Experiment gives PtO2 (P-3m1) a density of 10.2 g/cm³. When platinic oxide (PtO₂) (C2/m) is calculated with DFT-r2SCAN, the density is 9.64 g/cm3, the E_hull (compound itself excluded from the hull) is 42 meV atom⁻¹ and the atomization energy per atom is 4.37 eV/atom.
When HfPtSi (Pnma) is measured, a = 6.55, b = 3.881, c = 7.505 Å (quoted from experiment, on the paper's own axes). We ran DFT-PBEsol on HfPtSi (Pnma) and found that its density is 14.12 g/cm3, its mean nearest-neighbour (NN) spacing is 2.546 angstrom, its unit-cell parameter a is 6.519 angstrom, its length of lattice vector b is 3.867 angstrom, its lattice constant c is 7.496 angstrom and its average distance from the Pt site to its 12 nearest neighbors is 2.808 angstrom.
When PdO (P42/mmc) at ambient pressure is measured, the highest zone-centre phonon is 651 cm⁻¹ (B1g, highest of Raman-active modes only, Raman scattering). When tetragonal palladous oxide (P4₂/mmc) (at a pressure of 10 GPa) is calculated with DFT-PBEsol (remark: without LO-TO splitting), the top zone-centre optical mode is 645 1/cm.
We ran DFT-r2SCAN on Zr₃Ta₂Al₃B (P6₃/mcm) and found that its volume per atom is 17.5 Å³ per atom.
When NaGaMo2O8 (P-3m1) is calculated with DFT-r2SCAN, the volume per atom is 14.4 Å³ per atom.
As measured, Cs2S2O8 (P21/c) has a volume of 18.15 Å³/atom (diffraction). When Cs2S2O8 (C2/m) is calculated with r2SCAN+rVV10, the volume per atom is 20.4 Å³ per atom.
Measurements on GaAsO4 (P3121) find a formation enthalpy of -240.6 kcal/mol, or -1.739 eV/atom (298 K). When gallium(III) arsenate (GaAsO₄) (P2₁/c) is calculated with r2SCAN+rVV10, the E_form is -1.71 eV/atom.
When SrIn₂P₂ (R-3m) is calculated with DFT-r2SCAN, the hole effective mass in the heaviest direction is 0.60 m₀, the splitting between the top two valence bands at the VBM is 1.18 eV and the max(⟨me*⟩, ⟨mh*⟩) is 0.18 m₀.
We ran time-dependent LDA on cubic perovskite caesium magnesium chloride (Pm-3m) and found that its TDDFT principal electron energy-loss peak position is 21.7 eV.
When TlIF (C2/m) is calculated with r2SCAN+rVV10 (remark: without LO-TO splitting), the top zone-centre optical mode is 253 1/cm.
When Si₄BC₄S (P-3m1) is calculated with r2SCAN+rVV10, the density is 3.04 g/cm3, the E_hull (compound itself excluded from the hull) is 23 meV atom⁻¹ and the atomization energy per atom is 6.28 eV/atom.
We ran DFT-r2SCAN on TiNbB₄ (P6/mmm) and found that its phonon-limited resistivity at room temperature along the most conductive direction (r2SCAN) is 5.79 μΩ-cm, its resistivity anisotropy ρ_max/ρ_min (r2SCAN) is 1.06, its electron-phonon resistivity at 77 K in the Ziman approximation is 0.28 μΩ-cm, its r2SCAN relative temperature coefficient of the electron-phonon resistivity, d(ln ρ)/dT, at room temperature is 0.50 % per K, its Drude momentum relaxation time at room temperature calculated with r²SCAN is 18.0 fs and its r2SCAN plasma frequency is 6.79 eV.
We ran DFT-r2SCAN on CsCd₄As₃ (P4/mmm) and found that its density is 5.97 g/cm3 and its E_hull (compound itself excluded from the hull) is -18 meV atom⁻¹.
We ran PBE+D3 on Ge₂SiC (P-4m2) (-1% axial strain in the [001] direction) and found that its volume per atom is 16.7 Å³ per atom.
We ran HSE06@PBE on double perovskite barium magnesium tungstate (Fm-3m) and found that its calculated VBM–CBM gap is 4.70 eV.
We ran HSE06@PBE on SnGeSSe (P2₁/m) (-0.5% (001) biaxial strain) and found that its calculated Eg (direct) is 1.241 eV.
We ran DFT-r2SCAN on Li₂AuGa (F-43m) and found that its DOS within ~0.4 eV of EF is 0.283 states/eV per atom.
We ran DFT-r2SCAN on TlTaO₃ (R3m) and found that its density is 9.53 g/cm3 and its atomization energy per atom is 6.19 eV/atom.
When potassium hexafluoroprotactinate(V) (KPaF₆) (Cmme) is calculated with r2SCAN+rVV10, the density is 4.88 g/cm3, the E_hull (compound itself excluded from the hull) is -39 meV atom⁻¹ and the atomization energy per atom is 5.55 eV/atom.
In experiments on Cs3Nb(O2)4 (I-42m), the highest zone-centre phonon is 835 cm⁻¹ (powder, room-temperature Raman). When Cs₃Nb(O₂)₄ (I-42m) is calculated with DFT-r2SCAN (remark: without LO-TO splitting), the top zone-centre optical mode is 908 1/cm.
When beta-sodium azide is calculated with DFT-PBEsol, the calculated Eg (direct) is 4.410 eV.
When BaMn2SbP (I4mm) is calculated with DFT-r2SCAN, the magnetic moment is 0.00 μB/atom.
We ran DFT-r2SCAN on KRhBi₆ (R-3) and found that its magnetic moment is 0.00 μB/atom.
When the (010) surface of In3AlGaP5 (Cm) (6.0 Å film) is calculated with HSE06@PBE, the calculated VBM–CBM gap is 1.17 eV.